Simulation summary

a-(Al2O3)0.78(P2O5)0.22 by r2SCAN+rVV10 (remark: a learned potential made the glass) → density 2.89 g/cm³
Ag6PtCl12 [R-3] by r2SCAN+rVV10 → states at Fermi level with spin-orbit coupling 0.45 per eV per atom
ZnPbRb2F6 [Fm-3m, No. 225] by r²SCAN → lowest optical phonon at the zone centre (negative if imaginary) -50.20 cm⁻¹, mean electronic relative permittivity 2.533, long-wavelength refractive index (mean over directions) 1.592, birefringence (extraordinary less ordinary index) 0.000
Al2NiCa [Cmcm, No. 63] by r²SCAN → mean Bader basin volume (Ca) 14.3 Å³, mean Bader basin volume (Ni) 28.5 Å³, mean Bader basin volume (Al) 15.9 Å³
Bi3Se4 [R-3m, No. 166], Bi–Se antisite pair, charge: 0 by r2SCAN+rVV10 → energy to exchange two nearby atoms 0.05 eV
V3FeRu4 [R-3m] by r²SCAN → shear modulus 99.7 GPa, Young's modulus 264 GPa, Poisson ratio 0.33, density 9.56 g/cm³, hydrostatic bulk modulus 253 GPa, universal anisotropy index 0.13
orthorhombic CrB, strained +1.5% in shear between [001] and [010] by CHGNet 0.3.0 (machine-learned potential) → lowest optical phonon at the zone centre (negative if imaginary) 138.9 cm⁻¹
SnZnCu2S4 [P-42m, No. 111] by r²SCAN → lowest optical phonon at the zone centre (negative if imaginary) 69.47 cm⁻¹, mean lattice thermal conductivity at 300 K 10.02 W/(m K), lattice thermal conductivity across the c axis at 300 K 10.29 W/(m K), lattice thermal conductivity along the c axis at 300 K 9.473 W/(m K), mean lattice thermal conductivity at 300 K with a single isotope of each element 10.16 W/(m K) [measured: SnZnCu2S4 (I-4): thermal conductivity 4.72 W/(m K) (300 K), thermal conductivity 5.1 W/(m K) (single crystal, 295 K, 3-omega method)]
C4H4Li2O6 [Cc, No. 9] by r2SCAN+rVV10 and r2SCAN → electron Frohlich coupling 5.37, electron polaron binding 433 meV, mean longitudinal polar phonon 74 meV
HfCu2Rb2S4 [C222, No. 21], uniaxially strained by -1.5% along [001] by HSEsol (remark: doubtful: the k-points may have missed a band edge, or a crossing of bands) → calculated band gap 3.2 eV
IrBaGe3 [I4mm, No. 107] by PBEsol with spin–orbit coupling → electron phonon coupling lambda 0.36, three lowest branches share of lambda 28 %, superconducting temperature 0.00 K, superconducting temperature anisotropic 0.00 K, Sommerfeld coefficient with phonon enhancement 5.5 mJ/(K² mol of formula units), states of both spins at Fermi level 0.34 per eV per atom
GaInCuAgTe4 [I-4, No. 82] by r²SCAN → formation energy -0.4 eV per atom
SrPd2(100) on top of InGa3N4(010) [wurtzite (11-20)] by r2SCAN+rVV10 (remark: this method failed a lab check: work of separation) → work of separation 2.07 J/m²
Ge2Se3 [P-3m1, No. 164] by linear response in PBEsol → electron-phonon coupling λ 0.73
MgY3La4 [P4/mmm, No. 123] by r²SCAN → absorption of a small sphere in water (400 to 700 nm) 18 μm²/μm³, absorption of a small sphere in water (700 to 1350 nm) 4.9 μm²/μm³
Hg2Zn2SSe3 [Cm, No. 8] by Stillinger-Weber (force field) → volume 25 Å³ per atom
CsCl-type BaSe, compare: structure by RPBE → volume in RPBE 33.18 Å³ per atom, formation energy in RPBE -1.801 eV per atom [measured: BaSe (Fm-3m): volume 35.94 Å³/atom (diffraction), formation enthalpy -89 kcal/mol (298.15 K)]
antifluorite SnMg2 [Fm-3m, No. 225] by BEEF-vdW → isotropic shear modulus 27.7 GPa, isotropic Young's modulus 67.2 GPa, isotropic Poisson's ratio 0.213, elastic constant C11 68.5 GPa, elastic constant C12 24.2 GPa, elastic constant C13 24.2 GPa [measured: shear modulus 34.2 GPa (Voigt average from measured stiffnesses), C11 82.4 GPa (300 K), C12 20.8 GPa (300 K)]
Zn2Ir2Mo [Cmmm, No. 65] by r²SCAN → states at the Fermi level per eV per atom of its element (Mo 4d) 0.67, states at the Fermi level per eV per atom of its element (Ir 5d) 0.45, states at the Fermi level per eV per atom of its element (Zn 3d) 0.008
AgCu2SrSb2 [P-3m1, No. 164] by r²SCAN → quadrupole coupling size (Cu) 1.16 MHz, highest NQR line (Cu) 0.579 MHz, field gradient Vzz (Ag) 2.46 ×10²¹ V/m², field gradient's asymmetry (Ag) 0.00, field gradient Vzz (Sb) -6.43 ×10²¹ V/m², field gradient's asymmetry (Sb) 0.00
CsBr(110) on Na2Te(110) by r2SCAN+rVV10 with HSE06 band edges → valence offset (film less substrate) -1.93 eV, conduction offset (film less substrate) 0.919 eV
AlZn5Sr2 [Cmcm, No. 63] by r²SCAN → volume 22 Å³ per atom
Bi3InS6 [R3m] by r2SCAN+rVV10 shifted to the HSE06 gap → calculated onset above band gap 0.48 eV, onset of direct absorption at 10 per μm 2.38 eV, direct absorption at 589 nm 2.2 per μm, efficiency of an ideal solar cell 0.5 μm thick by direct absorption 20.6 %
CuSr2O2Br [R-3m, No. 166], Br antisite on the O site (Br_{O}), at the defect's most favorable μ limit by r2SCAN with HSE06 band edges → formation energy with Fermi level in mid gap 2.53 eV